First-principles data

Crystal	Space group	System	Theory	Volume [Å³ per atom]	expt.
AgBaSeF	P4/nmm, No. 129	-	revPBE0	23.2	-
Au3Yb	Pmmn, No. 59	-	r2SCAN+rVV10	19.2	volume = 18.70 Å³/atom (diffraction)
PdNiGe2	P21/m	at 12 GPa	PBEsol	13.6	-
NiLaLi2	Cmcm, No. 63	-	r2SCAN	20.5	-
Au10Mg3Y4	Cmce, No. 64	-	r2SCAN	20.2	-
Bi2S2ICl	Pmm2, No. 25	-	r2SCAN+rVV10	31.4	-
SnTi2	P6_3/mmc, No. 194	-1.5% uniaxial strain along [11-20]	PBEsol	17.6	unstrained SnTi2 (P63/mmc): volume = 17.81 Å³/atom (diffraction)
CaSr6Ba3	P2_1/m, No. 11	-	r2SCAN	57.9	-
Pd2YCa	P4/mmm, No. 123	-	r2SCAN	21.3	-
AuNi2Sc3	P4/mmm, No. 123	-	r2SCAN	16.9	-
NiCoB2	Pmn2_1, No. 31	-	vdW-DF2	8.5	-
ErFe2Ge2	I4/mmm	-	r2SCAN	16.4	-